First-principles data

* LaCoBN in P4/nmm: r2SCAN E_f -1.0 eV atom⁻¹
* Be2PN3 in Imm2, temperature: 300: HSE06 largest principal value of the lattice thermal conductivity tensor at 300 K (HSE06, phonon BTE) 315.24 W m⁻¹ K⁻¹, average lattice thermal conductivity without isotope scattering at 300 K from the Boltzmann transport equation using HSE06 206.53 W m⁻¹ K⁻¹, four-phonon scattering fraction for heat-carrying phonons at 300 K (BTE, HSE06) 2.6 %, Λ_50 at 300 K (phonon BTE, HSE06) 151.4 nm, lattice thermal conductivity κ_a at 300 K (Boltzmann transport, HSE06 hybrid functional) 315.24 W m⁻¹ K⁻¹, phononic thermal conductivity κ_ph parallel to the crystallographic b axis at 300 K from the BTE at the HSE06 level 153.95 W m⁻¹ K⁻¹
* PdBiSbO6 in P312: HSE06+SOC electrical conductivity per relaxation time σ/τ of the undoped material at 900 K 0.00019 ×10¹⁸ per Ω m s
* tetragonal YNbO4 in I41/a, holes: HSE06+SOC S at carrier concentration 1e+18 cm⁻³ and T = 300 K 730 uV/K, S at carrier concentration 1e+19 cm⁻³ and T = 300 K 532 uV/K, S at carrier concentration 1e+20 cm⁻³ and T = 300 K 336 uV/K, S at carrier concentration 1e+21 cm⁻³ and T = 300 K 156 uV/K
* K2BaPbBi2 in Pmc21: r²SCAN+rVV10 E_f -0.7 eV atom⁻¹
* BiB2O5H in P3_1: r2SCAN computed band gap 4.2 eV; vs lab value: band gap 4.28 eV (powder, 295 K, UV-Vis diffuse reflectance)
* ordered CdTe0.5S0.5 in P-4m2, absolute temperature 300 K: r²SCAN+rVV10 median mean free path of heat carriers 76 nm, median v_g (heat carriers) 1.6 km s⁻¹, τ_median of heat-conducting phonons 47 ps
* Al2CuFe2 in R-3m: r2SCAN average net Bader charge per Fe atom -0.69 e, average net Bader charge per Cu atom -1.32 e, average net Bader charge per Al atom 1.35 e